{"formula": "Y2ZnTiO6 (yttrium zinc titanium oxide)", "sg": "R3", "xc": "hybrid DFT (HSE06)", "calculated bandgap energy [eV]": 5.1}
{"formula": "C2H3AgClN", "sg": "P21/m", "case": "at 4.5 GPa", "xc": "DSH", "calculated bandgap energy [eV]": 5.6}
{"formula": "MgThN2 (magnesium thorium nitride)", "sg": "R-3m", "xc": "hybrid DFT (HSE06)", "calculated bandgap energy [eV]": 2.4}
{"formula": "MgIn2S4 (magnesium indium sulfide)", "sg": "I-42m", "xc": "hybrid DFT (HSE06)", "calculated bandgap energy [eV]": 2.8}
{"formula": "V2O2F3", "sg": "P-1", "xc": "hybrid DFT (HSE06)", "calculated bandgap energy [eV]": 2.0}
{"formula": "C-type RhP3O9", "xc": "hybrid DFT (HSE06)", "calculated bandgap energy [eV]": 4.1}
{"formula": "cubic Mo4GaS8", "xc": "hybrid DFT (HSE06)", "calculated bandgap energy [eV]": 1.0}
{"formula": "Zn2Te3O8", "sg": "C2/c", "observed": "band gap = 3.75 eV (single crystal, optical absorption)", "xc": "PBE0", "calculated bandgap energy [eV]": 5.6}
{"formula": "La2MnO5", "sg": "P21/c", "xc": "hybrid DFT (HSE06)", "calculated bandgap energy [eV]": 2.8}
{"formula": "LuScCu2O2Se2", "sg": "P4mm", "case": "-4.5% uniaxial strain along [110]", "xc": "TASK", "calculated bandgap energy [eV]": 1.9}
{"formula": "BaSr3Ti4O12 (barium strontium titanium oxide)", "sg": "I4mm", "observed": "Ba0.25Sr0.75TiO3 (alloy, Pm-3m): band gap = 3.4 eV (film, UV-vis spectrophotometry)", "xc": "hybrid DFT (HSE06)", "calculated bandgap energy [eV]": 3.3}
{"formula": "KTlS3 (potassium thallium sulfide)", "sg": "Cmc2_1", "xc": "hybrid DFT (HSE06)", "calculated bandgap energy [eV]": 1.6}
{"formula": "LaMgAu4In2", "sg": "R-3m", "xc": "DFT (r2SCAN)", "calculated bandgap energy [eV]": 0.0}
{"formula": "Cd3Te2O6Br2", "sg": "C2/m", "xc": "r²SCAN+rVV10", "calculated bandgap energy [eV]": 2.9}
{"formula": "Co3N (cobalt nitride)", "sg": "P-6m2", "xc": "DFT (LDA)", "calculated bandgap energy [eV]": 0.0}
{"formula": "PtSbAs", "sg": "P2_13", "xc": "DFT (r2SCAN)", "calculated bandgap energy [eV]": 0.1}
{"formula": "ordered CdS0.75Se0.25", "sg": "P-4m2", "xc": "DD-RSH-CAM", "calculated bandgap energy [eV]": 2.4}
{"formula": "Ca2NCl", "sg": "P6_3/mmc", "case": "(11-20)-oriented surface, 5.4 Å thick film", "xc": "DFT (r2SCAN)", "calculated bandgap energy [eV]": 1.1}
{"formula": "Ti4NbCu3", "sg": "P4/mmm", "xc": "DFT (r2SCAN)", "calculated bandgap energy [eV]": 0.0}
{"formula": "C10H8Er2N4O14S", "sg": "C2/c", "xc": "hybrid DFT (HSE06)", "remark": "4f levels left out", "calculated bandgap energy [eV]": 4.6}
{"formula": "TaTi8AlCa10Si10O50", "sg": "P-1", "xc": "hybrid DFT (HSE06)", "calculated bandgap energy [eV]": 4.5}
{"formula": "Cs2Ca3S4O16", "sg": "P2_1/c", "xc": "DFT (r2SCAN)", "calculated bandgap energy [eV]": 6.1}
{"formula": "Cs2SiSe3", "sg": "C2/m", "xc": "hybrid DFT (HSE06)", "calculated bandgap energy [eV]": 3.2}
{"formula": "LiCrV(PO4)2(OH)2", "sg": "P1", "xc": "hybrid DFT (HSE06)", "calculated bandgap energy [eV]": 2.6}